DFT results

Compound; Symmetry; System; Functional; Remark; Result; measured
BiTeO4; C2; at 300 kelvin; r2SCAN; -; "κL along a 1.4 W/mK; lattice contribution to the b-axis thermal conductivity 0.84 W/mK; phonon thermal conductivity parallel to c 1.0 W/mK"; -
NbMnNiPt; Pmmm; -; r2SCAN; -; "principal component of the electric field gradient at the niobium site -1.39 ×10²¹ V/m²; unsigned quadrupole coupling constant (QCC) of Nb 10.8 MHz; highest-frequency Nb NQR line 1.72 MHz; principal component of the electric field gradient at the manganese site -1.54 ×10²¹ V/m²"; -
Bi8Te9; R-3m; -; r2SCAN with spin–orbit coupling; The undoped crystal's own electrons and holes change the coefficient by 10 μV/K or more up to 10²⁰ per cm³ at 300 K, up to 10²⁰ at 600 K and up to 10²⁰ at 900 K, and the second set's often at heavier doping and lower temperature too. Those values, of which some even have their sign reversed, hang on the overlap, and on giving electrons and holes the same relaxation time. r2SCAN can close a real gap. HSE06 gives these bands no gap; "a-axis Seebeck coefficient αa (undoped, T = 300 K) 37 μV K⁻¹; a-axis Seebeck coefficient αa (undoped, T = 600 K) -4 μV K⁻¹; a-axis Seebeck coefficient αa (undoped, T = 900 K) -34 μV K⁻¹"; -
HfIn3N4; Pm-3m; +1.6% equibiaxial strain in (110); HSE06; -; calculated band gap Eg 0.0 eV; -
La2FeRuGe2; P21/m; superlattice with a 2 + 2 repeat; MACE-MPA-0 (machine-learned potential); -; formation energy per atom -0.6 eV per atom; -
CSe2 (carbon diselenide); Pa-3; -; LAK; doubtful: it includes the strain energy of another functional's geometry; ΔE (vs. Pnma phase) 2.05 meV atom⁻¹; -
Hf5Ru6Zn; Immm; -; r2SCAN; -; "mean Bader effective charge QB of Hf 1.57 e; mean Bader effective charge QB of Ru -1.34 e; mean Bader effective charge QB of Zn 0.19 e"; -
ThSb2 (thorium diantimonide); P4/nmm; -; r2SCAN+rVV10; -; "elastic stiffness C11 133 GPa; elastic stiffness C12 71.5 GPa; elastic stiffness C13 50.6 GPa; elastic stiffness C33 116 GPa; elastic stiffness C44 22.8 GPa; elastic stiffness C66 73.0 GPa"; -
TlMnInF6; P-31c; -; r2SCAN+U; -; "electron DOS effective mass 0.39 m0; effective density of states for electrons at T = 300 K 6.1e+18 cm^-3; energy distance to the next-lowest conduction band with the same spin orientation 0.65 eV; energy separation to the opposite-spin conduction band minimum 0.19 eV; hole mass 5.5 m0; valence-band density-of-states effective mass 4.0 m0"; -
Cd6SnSi5P9As3; P1; dopants on mutually distant sites; SOGGA11; doubtful: it includes the strain energy of another functional's geometry; pair interaction energy E_int (negative values indicate attraction) -0.047 eV; -
Co2IrSb6; P-31m; -; r2SCAN; metallic, and in good metals electrons carry most of the heat; "B/G 1.81; vl 4.52 km/s; transverse sound velocity 2.55 km/s; average sound velocity 2.84 km/s; Debye characteristic temperature 304 K; glass limit of κ_lat 0.69 W/mK"; -
LiMg2NS; P4/mmm; -; PBEsol; -; electron effective mass m* 0.20 m0; -
Heusler Co2MnGa; -; -; r2SCAN; -; "number of electrons in occupied 3d states per Co atom 7.9; band center ε_3d − EF of occupied Co states -1.63 eV; number of electrons in occupied 3d states per Mn atom 5.7; band center ε_3d − EF of occupied Mn states -2.16 eV; number of electrons in occupied 4s states per Ga atom 1.2; band center ε_4s − EF of occupied Ga states -7.47 eV"; -
Ba2PmAg5S6; C2/m; -; r2SCAN; 4f levels left out; "energy above hull (E_hull) 0.0 meV atom⁻¹; crystallographic density Dx 5.78 g/cm^3"; -
Ca6RhAu5; Immm; -; r2SCAN; -; formation energy per atom -0.7 eV per atom; -
α-germanium telluride; -; ε_[1-100] = -1%, uniaxial; HSE06; -; volume 27 A^3/atom; unstrained GeTe (Fm-3m): volume 26.81 Å³/atom (diffraction)
AgBe4SbO7; P63mc; -; r2SCAN; -; formation energy per atom -2.3 eV per atom; -
BaCa2Sb2; P-3m1; -; r2SCAN+rVV10 and r2SCAN; -; "electron–LO-phonon coupling constant αe 1.33; polaronic binding energy of a conduction electron 26 meV; polaronic electron mass 0.70 m0; αh 1.62; hole polaron stabilization energy 32 meV; hole-polaron mass m_pol 0.99 m0"; -
Pb3Zn2Se2Te3; Imm2; -; PBEsol; -; formation energy per atom -0.2 eV per atom; -
Ba6PtAgIn; P312; -; r2SCAN; -; "number of electrons in occupied 5s states per In atom 1.8; band center ε_5s − EF of occupied In states -5.09 eV; number of electrons in occupied 5p states per In atom 3.2; band center ε_5p − EF of occupied In states -0.86 eV"; -
HfZr3Sn4O12; Pc; -; r2SCAN; -; formation energy per atom -2.8 eV per atom; -
K2Ca6Si4O15; P2/c; Al-for-Si substitution (AlSi), 4g (0.22, 0.21, 0.24), in the defect's most favourable growth limit; r2SCAN with HSE06 band edges; -; "formation energy in the +1 charge state with the Fermi level at the valence band maximum 1.74 eV; formation energy in the 0 charge state with the Fermi level at the valence band maximum 1.66 eV; formation energy in the -1 charge state with the Fermi level at the valence band maximum 2.95 eV"; -
Cu3AuZn; C2/c; -; r2SCAN; -; "crystallographic density Dx 11.44 g/cm^3; average nearest-neighbor distance ⟨dNN⟩ 2.597 Å; cell parameter a 4.574 Å; unit-cell edge length b 13.32 Å; unit-cell parameter c 4.577 Å; interaxial angle β in the conventional cell 109.4 degrees"; -
Ba2CdS3; Pnma; -; r2SCAN+rVV10; -; "b-axis electron effective mass 0.35 m0; electron effective mass along the a axis 0.58 m0; electron mass parallel to the c-axis 0.92 m0"; -
Rb16NiFe15F48; Fmmm; -; r2SCAN+U; -; "highest magnetic moment on any atom 3.46 μB; μ_0M_s 0.02 T; energy change from FM to the most stable non-FM ordering -36 meV per magnetic atom"; -
TaSi; Immm; -; r2SCAN; -; "5d-projected local density of states at the Fermi level per eV per tantalum atom 0.23; 3p-projected local density of states at the Fermi level per eV per silicon atom 0.033"; -
HfPd6Al; Amm2; -; r2SCAN; -; volume 15 A^3/atom; -
ErMn6Sn6; P6/mmm; -; r2SCAN; -; "number of electrons in occupied 5p states per Sn atom 3.0; band center ε_5p − EF of occupied Sn states -3.27 eV"; -
AgRhGeS4; Imma; -; r2SCAN; -; "elastic stiffness C44 54.4 GPa; elastic stiffness C55 51.2 GPa; elastic stiffness C66 27.3 GPa"; -
Rb3Pa3US8; R-3m; -; r2SCAN+rVV10; -; "shortest Pa–S distance 2.77 Å; shortest U–S distance 2.80 Å; shortest Rb–S distance 3.31 Å"; -
La2NiAuC; P4/mmm; -; r2SCAN; -; "unsigned quadrupole coupling constant (QCC) of Ni 21.5 MHz; highest-frequency Ni NQR line 10.7 MHz; principal component of the electric field gradient at the carbon site -2.85 ×10²¹ V/m²; carbon electric field gradient (EFG) asymmetry parameter 0.00"; -
Y4Pd2Ga5; P2/m; -; r2SCAN; -; formation energy per atom -0.7 eV per atom; -